Computed values

crystal  system  method  V/N [Å³ per atom]  experiment
columbite TiO2  -1.5% biaxial strain in the (001) plane  DFT-PBEsol  10.0  unstrained TiO2 (P42/mnm): volume 10.41 Å³/atom (diffraction)